| crystal | space group | case | functional | remark | result | experimental value |
|---|---|---|---|---|---|---|
| LiSrAs | Pnma, #62 | - | HSE06+D3 | - | E_form -1.3 eV per atom | - |
| CsAgCl2 | I-4m2 | temperature: 300 | self-consistent phonons (a learned potential corrected by r2SCAN+rVV10, on DFT's structure as the potential relaxed it when warm) | - | static ω_min in the supercell (SCPH, r2SCAN-corrected ML potential, T = 300 K) 16 cm-1; static frequency of the softest cell-doubling mode at room temperature (SCPH, r2SCAN-corrected potential) 24 cm-1; static-limit frequency of the softest q = 0 optical phonon at room temperature from SCPH with a machine-learned force field corrected to r²SCAN 42 cm-1; static frequency of the softest zone-centre optic mode, when that mode is polar, from SCPH at room temperature using an r²SCAN-corrected interatomic potential 42 cm-1; anharmonicity metric σ_A (SCPH, T = 300 K, relaxed with an MLFF corrected to the r2SCAN+rVV10 level) 0.41; SCPH lattice vibrational free energy at room temperature (r2SCAN-corrected machine-learned force field) -68.8 meV atom⁻¹ | - |
| zirconium(IV) oxide | P4₂/nmc, #137 | uniaxial strain ∥ [110]: +1% | rigid-ion Morse (force field) | doubtful | average volume per atom 11 Å3/atom | unstrained ZrO2 (P42/nmc): volume = 11.16 Å³/atom (diffraction) |
| Zn3SiO5 | R3m | - | hybrid DFT (HSE06) | - | calculated electronic band gap 4.4 eV | - |